First-principles data

ordered Ga0.5Al1.5BAs3 in P3m1 was studied in r2SCAN0, where its computed lowest direct bandgap equals 1.788 eV.
Within DSH, yttrium fluorosulfide in P6_3mc is found to have a computed lowest direct bandgap of 5.511 eV.
In the lab, Cd0.5Zn0.5S0.5Se0.5 (wurtzite, P63mc) shows a band gap of 2.45 eV (film, 300 K, optical transmission). CdZnSSe in P-6m2 was studied in DFT-HSE06, where its computed lowest direct bandgap equals 1.382 eV.
Within HISS, AgCuGa2Se2Te2 in P1 is found to have a computed lowest direct bandgap of 1.741 eV and a directionally averaged hole effective mass (harmonic mean) of 0.281 m_0.
Within DFT (LDA), AsCa2PS6 in R3 (under biaxial strain of -0.5% in the (0001) plane) is found to have a computed lowest direct bandgap of 2.252 eV.
reidite (ZrSiO4) in I41/a (at 15 GPa) was studied in DD-RSH-CAM, where its computed lowest direct bandgap equals 7.890 eV.
Within evGW0@PBEsol, antimony trifluoride in Ama2 is found to have a computed lowest direct bandgap of 7.667 eV and a median energy of optical transitions of 10.86 eV.
Within DFT-PBEsol, AuCsSe2 in P4/mbm (under 1 GPa) is found to have a computed lowest direct bandgap of 1.201 eV.